Calculated properties

orthorhombic Ca$_2$Si; r2SCAN meta-GGA; energy of formation: -0.55 eV/atom; vs experiment: formation enthalpy = -168 kJ/mol (powder, 298 K, Knudsen effusion mass spectrometry and microbalance)
Bi$_3$AmS$_6$ [P2$_1$/m]; r²SCAN+rVV10; energy of formation: -0.82 eV/atom
In$_8$AlGaP$_6$Bi$_4$ [C2]; PET-OMAD-S (machine-learned potential); energy of formation: -0.06 eV/atom
AgCrCl6 [C2/m]; r²SCAN+U+rVV10; energy of formation: -0.82 eV/atom
HgMg$_3$STe$_3$ [Amm2]; DFT (PBEsol); energy of formation: -0.70 eV/atom
Zr4AuAlN2 [P-6m2]; MACE-MPA-0 (machine-learned potential); energy of formation: -1.09 eV/atom
TiNb$_3$Si$_2$ [Fmm2]; DFT-LDA (remark: doubtful: it includes the strain energy of another functional's geometry); energy of formation: -0.64 eV/atom
thenardite (Na2SO4) [Fddd]; revPBE; energy of formation: -1.67 eV/atom; vs experiment: formation enthalpy = -1384.5 kJ/mol, or -2.0499 eV/atom (298 K)